First-principles data

## orthorhombic Y2ZrN2S2 (No. 62)
r2SCAN+rVV10 results
volume: 18.3 Å^3/atom

## tetragonal Hf2ZrPd4As4 (No. 121)
r2SCAN+rVV10 results
volume: 19.9 Å^3/atom

## rhombohedral Ru2Ni3Cu2 (No. 160)
PBEsol results
volume: 11.7 Å^3/atom

## tetragonal CaSc2Ni2 (No. 127)
r2SCAN results
volume: 19.3 Å^3/atom

## tetragonal SbAsO4 (No. 88)
MACE-MPA-0+D3(BJ) (machine-learned potential) results
volume: 12.3 Å^3/atom
expt.: SbAsO4 (P21/m): volume = 14.65 Å³/atom (diffraction)

## cubic LiNbFeSn (No. 216)
r2SCAN results
volume: 14.3 Å^3/atom

## tetragonal ordered Ge0.125Si0.875 (No. 121)
PBEsol results
volume: 20.4 Å^3/atom

## monoclinic KSnBrF2 (No. 11)
r2SCAN+rVV10 results
volume: 23.6 Å^3/atom

## rhombohedral Li8HfO6 (No. 148)
r2SCAN results
volume: 8.8 Å^3/atom

## Ag3NpS4 (P2/c)
r2SCAN results
volume: 20.3 Å^3/atom

## SrCaBi2O6 (R3), -2.25% biaxial strain in the (10-10) plane
PBEsol+D3(BJ) results
volume: 14.4 Å^3/atom

## monoclinic Sr4Au2AsP (No. 10)
HISS results
volume: 32.7 Å^3/atom

## hexagonal Zn4AlGaO7 (No. 194), -3% biaxial strain parallel to (0001)
PBEsol results
volume: 10.6 Å^3/atom

## trigonal Pb4Sn2SeTe5 (No. 156)
PET-OMat-S (machine-learned potential) results
volume: 33.8 Å^3/atom

## trigonal BaMgZn2Ga2 (No. 164)
r2SCAN results
volume: 22.1 Å^3/atom

## orthorhombic Ba5In2 (No. 72)
r2SCAN results
volume: 46.0 Å^3/atom

## orthorhombic NiSi2P3 (No. 44), uniaxial [001] strain of +3%
PET-MAD-S 1.6 (machine-learned potential) results
volume: 17.3 Å^3/atom

## tetragonal RhCo3Ni2Pt6 (No. 139)
r2SCAN results
remark: doubtful
volume: 13.6 Å^3/atom

## tetragonal Ti2PdCu3Al2 (No. 115)
r2SCAN results
volume: 13.8 Å^3/atom

## orthorhombic ScZr2Al (No. 63)
r2SCAN results
volume: 21.1 Å^3/atom

## hexagonal CmHPo (No. 187)
r2SCAN results
volume: 22.0 Å^3/atom

## Zr3GaN (Cmcm)
SevenNet-0 (machine-learned potential) results
volume: 17.3 Å^3/atom

## monoclinic ordered Al0.5In0.5N (No. 8)
PBEsol results
remark: doubtful: it relaxed to a cell whose proportions differ from the given one's by over 8%
volume: 12.9 Å^3/atom

## tetragonal In2GeTe (No. 115)
PBEsol results
volume: 32.2 Å^3/atom

## monoclinic Ga2Te2Se (No. 9)
r2SCAN results
volume: 30.1 Å^3/atom

## rhombohedral Co2Pd2Ni3 (No. 160)
SevenNet-l3i5 (machine-learned potential) results
volume: 12.4 Å^3/atom

## orthorhombic Li3Ag2Cu (No. 38), -1% biaxial strain parallel to (001)
MACE-MPA-0 (machine-learned potential) results
volume: 15.6 Å^3/atom

## cubic HgCr2O4 (No. 227)
r2SCAN+rVV10 results
volume: 11.6 Å^3/atom
expt.: volume = 11.53 Å³/atom (293 K, diffraction)

## cubic Li2AuBr (No. 225)
HSEsol results
volume: 19.0 Å^3/atom

## hexagonal Ba4PdCuZn2 (No. 187)
BEEF-vdW results
volume: 39.0 Å^3/atom

## orthorhombic CSi3 (No. 67)
GFN1-xTB (tight binding) results
volume: 17.5 Å^3/atom

## hexagonal LiI (No. 194)
r2SCAN results
volume: 27.1 Å^3/atom
expt.: LiI (Fm-3m): volume = 27.00 Å³/atom (diffraction)